First-principles data

r2SCAN+SOC predicts that LaYPt2 (#38) has a formation energy of -1.26 eV atom⁻¹. HSE06 hybrid DFT gives Cu2WTe4 (#111) a calculated E_g^dir of 1.24 eV, a calculated band gap in the presence of spin-orbit coupling of 0.75 eV and a calculated SOC-corrected minimum direct gap of 1.27 eV. SevenNet-0 (machine-learned potential) gives PtPbBiO6 (#149) (+1.2% (0001) biaxial strain) a frequency of the lowest Γ-point optical mode (negative values denote imaginary frequencies) of 59.76 cm⁻¹. r2SCAN+U predicts that MgCo3O6 (#5) has a stiffness matrix element C46 of 9.1 GPa. CHGNet 0.3.0 (machine-learned potential) predicts that MoN (#194) (-1.5% (11-20) biaxial strain) has an average volume per atom of 10.2 Å³ per atom. Measurements on unstrained MoN (P63mc) find a volume of 10.01 Å³/atom (diffraction). r2SCAN meta-GGA gives Ca2RhHfO6 (#14) (remark: may be too low, without LO-TO splitting) a highest phonon frequency ω_max of 775 cm⁻¹. r2SCAN meta-GGA gives hcp Ag (P63/mmc) (+4.5% shear strain between [0001] and [11-20]) an electronic DOS in a window of about ±0.2 eV centered on the Fermi energy of 0.267 states/eV per atom, an average Fermi velocity of 14.10 10⁵ m/s, a strain energy of 2.416 meV atom⁻¹ and a shear stress component of 1.119 GPa. r2SCAN meta-GGA predicts that Ca2Pd4GeAs3 (#115) has a minimum palladium–arsenic bond distance d_min of 2.44 Å, a minimum palladium–germanium bond distance d_min of 2.53 Å and a minimum calcium–arsenic bond distance d_min of 3.22 Å.